Calculated properties

Task: estimate the optB86b-vdW result for 2H-tungsten disulfide (uniaxial strain ∥ [1-100]: -1%).
Answer: volume per atom 17.9 Å^3/atom
Experiment gives unstrained WS2 (P63/mmc) a volume of 17.68 Å³/atom (diffraction).

Q: What does r2SCAN and r2SCAN+rVV10 give for Bi2 Mg1 Te4 (space group R-3m)?
A: The high-frequency dielectric constant is 14.3, the ε_ionic is 26.6, the refractive index is 3.78, the Δn is 0.635, the R (below E_g) is 0.338 and the electronic dipole polarizability is 44.9 Å³ per formula unit.

Task: estimate the r2SCAN result for C3 La2 W2 (space group C2/m).
Answer: width of the hyperbolic region 0.00 eV and average interband contribution to Im(ε) in the 800–2500 nm range 31

Task: estimate the r2SCAN result for SrRhCu2 (space group R3m).
Answer: occupation n_4d per Rh atom 8.8, occupied Rh 4d band center relative to the Fermi level -2.03 eV, occupation n_3d per Cu atom 9.8 and occupied Cu 3d band center relative to the Fermi level -2.85 eV